Simulation summary

Ge$_{9}$C (100) (#44), 7.7 Å film by DFT (r2SCAN) -> surface EA 4.6 eV
Li2AuSn2 (I41/amd) by DFT (r2SCAN) -> ΔE$_{f}$ -0.5 eV atom⁻¹
Ag$_{2}$Cu$_{2}$Cl$_{5}$ (#11) by r²SCAN+rVV10 -> convex hull distance ΔE$_{hull}$ 40 meV atom⁻¹, cohesive energy (E$_{coh}$) 3.03 eV atom⁻¹, crystal density 4.61 g/cc
La$_{5}$InS$_{8}$ (#82) by DFT (r2SCAN) (remark: signs depend on the cell's orientation) -> piezoelectric stress coefficient e$_{14}$ -0.56 C m⁻², piezoelectric stress coefficient e$_{15}$ -0.54 C m⁻², piezoelectric stress coefficient e$_{31}$ -0.04 C m⁻², piezoelectric stress coefficient e$_{36}$ -0.39 C m⁻²
Sc$_{6}$ZnS$_{2}$ (#190) by DFT (PBEsol) -> DOS within ~0.4 eV of E$_{F}$ 1.111 states/eV per atom, configurational energy relative to the ordered P-62m structure containing 0% unlike pairs -45.86 meV atom⁻¹
Ta$_{2}$Fe$_{7}$ (#69) by DFT (r2SCAN) -> closest Fe–Fe contact distance 2.32 Å, minimum Ta–Fe interatomic distance 2.73 Å
LuBiO$_{2}$ (#166) by HSE06 + spin-orbit coupling -> S$_{undoped}$(300 K) 0 μV K⁻¹, S$_{undoped}$(600 K) -1 μV K⁻¹, S$_{undoped}$(900 K) -2 μV K⁻¹
PtSb on an α-Ga$_{2}$O$_{3}$ (0001) substrate by DFT (r2SCAN) -> interfacial energy σ 1.53 J/m²
Na$_{7}$EuBe$_{8}$SiO$_{4}$(AsO$_{4}$)$_{7}$ (#5) by DFT (r2SCAN) (remark: the magnetic order is undecided) -> net magnetization 0.1 μB per atom
Ru$_{15}$GeB$_{24}$ (#156) by DFT (r2SCAN) -> crystal density 8.15 g/cc, decomposition energy (negative if stable) 111 meV atom⁻¹, cohesive energy (E$_{coh}$) 6.40 eV atom⁻¹, DOS(E$_{F}$) 0.21 per eV per atom
MgNiGe$_{2}$ (#129) by DFT (r2SCAN) -> reflectance at a wavelength of 450 nm 59 %, reflectance at a wavelength of 550 nm 55 %, reflectance at a wavelength of 633 nm 52 %, reflectance at a wavelength of 650 nm 52 %
RaRh4O8 (R-3m) by DFT (r2SCAN) -> plasma frequency 1.52 eV, rms electron group velocity at E$_{F}$ 1.80 ×10⁵ m/s, product of resistivity and mean free path 41.3 ×10⁻¹⁶ Ω m², lowest Drude plasma frequency 0.18 eV, max. plasma freq. 1.86 eV, ρλ product along the best axis 27.8 ×10⁻¹⁶ Ω m²
La$_{2}$Ni$_{2}$Ga$_{3}$Sn (#65) by DFT (r2SCAN) -> shear elastic modulus 51.9 GPa, modulus of elasticity in tension 130 GPa, Poisson's coefficient ν 0.26, crystal density 7.26 g/cc, K 88.4 GPa, A^U 0.17
Ce2Cu2Hg (Cmmm) by hybrid DFT (HSE06) (remark: the magnetic order is undecided) -> net magnetization 0.0 μB per atom
VSiTe (#129) by DFT (r2SCAN) (remark: The state that began with all its spins parallel has moments of quite other sizes, and lies 6.5 meV per spin above this order in r2SCAN+rVV10, which is far less than in the model. So its spins don't follow the model, and none of these values can be relied on) -> θ$_{CW}$ 109 K
MnCr2O4 (Fd-3m) by hybrid DFT (HSE06) -> calculated band-gap energy 3.9 eV [experimental value: band gap 2.5 eV (single crystal, 10 K, optical conductivity onset from reflectivity)]
CsK$_{2}$PbCl$_{5}$ (#71) by r²SCAN+rVV10 -> EFG tensor eigenvalue V$_{zz}$ for Cs 2.79 ×10²¹ V/m², electric field gradient asymmetry η at the cesium nucleus 1, absolute value of eQV_zz/h at the cesium nucleus 0.232 MHz, highest pure quadrupole resonance frequency of cesium 0.044 MHz, EFG tensor eigenvalue V$_{zz}$ for K -1.42 ×10²¹ V/m², electric field gradient asymmetry η at the potassium nucleus 0.54
C$_{28}$H$_{14}$O$_{6}$ (#14) by MVS -> calculated direct band gap 0.746 eV
InGaO$_{3}$ (#148), O$_{\mathrm{i}}$ center by r²SCAN with HSE06 band edges -> trap level E$_{t}$ − E$_{v}$ (3+/2+) 0.47 eV, trap depth E$_{c}$ − E$_{t}$ (3+/2+) 2.95 eV, trap level E$_{t}$ − E$_{v}$ (2+/+) 0.68 eV, trap depth E$_{c}$ − E$_{t}$ (2+/+) 2.73 eV, trap level E$_{t}$ − E$_{v}$ (+/0) 1.17 eV, donor ionization energy (+/0) 2.25 eV
FeIn$_{2}$Se$_{4}$ (101) (#121), 15.4 Å film by r²SCAN+rVV10 (remark: doubtful: it includes the strain energy of another functional's geometry) -> γ$_{surf}$ 0.6 J/m²
β-In0.25Ga1.75O3/β-AlIn0.5Ga0.5O3 on β-In0.25Ga1.75O3(010) by a dielectric-dependent hybrid + spin-orbit coupling -> conduction band offset E$_{c}$(β-AlIn$_{0.5}$Ga$_{0.5}$O$_{3}$) − E$_{c}$(β-In$_{0.25}$Ga$_{1.75}$O$_{3}$) 0.312 eV, calculated E$_{g}$(β-In$_{0.25}$Ga$_{1.75}$O$_{3}$) 4.747 eV, calculated E$_{g}$(β-AlIn$_{0.5}$Ga$_{0.5}$O$_{3}$) 5.085 eV
KInP2S7 (C2), P 2p3/2 core level by hybrid DFT (HSE06) -> VBM-referenced binding energy (BE) 130.70 eV
LaRu$_{2}$Ga$_{2}$B (#123) by DFT (PBEsol) -> electrical resistivity at 300 K 24 micro-ohm cm
WO3 (P21/c), S on O's site, site 4e at 0.25 0.18 0.49 by r²SCAN with HSE06 band edges (remark: further charges may be stable) -> zero-phonon line energy E$_{ZPL}$ for capture of a hole by the defect with charge 0 1.94 eV, relaxation energy for hole capture in charge state 0 0.95 eV, avg. phonon energy (h⁺ capture at q = 0) 60 meV, Huang–Rhys factor (lower bound) for hole capture in the 0 charge state 15.8, classical barrier for nonradiative hole capture in charge state 0 0.26 eV, luminescence peak if a centre of charge 0 captures a hole radiatively 0.99 eV